With HSE06, we obtain for InAlTe2 (I4/mcm, No. 140) a computed band gap of 0.20 eV.

With PBEsol, we obtain for NiCuGa (P3m1) (on the lattice of NiCuAl) a resistivity from phonons at 300 K (in the basal plane) of 9.466 μΩ cm, a resistivity from phonons at 300 K (along c) of 7.518 μΩ cm, an electron-phonon coupling constant λ of 0.252 and an electrons' mean free path at 300 K of 10.54 nm.

With r2SCAN, we obtain for U2B2C (I4/mmm, No. 139) a volume of 14.2 Å³/atom.

With r2SCAN, we obtain for SrCd3O4 (Cmmm, No. 65) a computed least direct gap of 0.66 eV.

With r2SCAN+rVV10, averaged at 300 K, we obtain for NaSi2N3 (Cmc21) a mean hole mass of 1.82 mₑ.

With r2SCAN+rVV10, we obtain for HgZnPo2 (I-42d, No. 122) a computed band gap of 0.00 eV.

With r2SCAN+rVV10, we obtain for Rb2Mn3Se4 (Ibam, No. 72) a density of 4.44 g/cm³, an energy above competing phases of -74 meV/atom and a cohesive energy of 3.74 eV/atom.

With r2SCAN, we obtain for Ni3ZnB2 (C2/m) a volume of 9.2 Å³/atom. Experimentally, it has a volume of 9.49 Å³/atom (293 K, diffraction).